DFT results

## monoclinic Ba₂BiTaO₆
HSE06 results
theoretical band gap: 3.53 eV
experiment: Ba2BiTaO6 (R-3): band gap = 3.2 eV (film, 40 nm, optical absorption)